Q: What does r²SCAN give for cubic Fe2GeO4 in #227?
A: The spin moment of Fe is 3.46 μB.
In experiments on it, the ordered moment is 3 μB (for Fe, give or take 0.1, in a non-coplanar order with six propagation vectors, by neutron diffraction, on a single crystal).

Q: What does GGA-PBE give for inverse Heusler CoFe2Ga?
A: The spin moment of Fe is 2.57 μB and the spin moment of Co is 1.16 μB.

Q: What does LAK give for cadmium ferrite (CdFe2O4)?
A: The spin moment of Fe is 3.99 μB.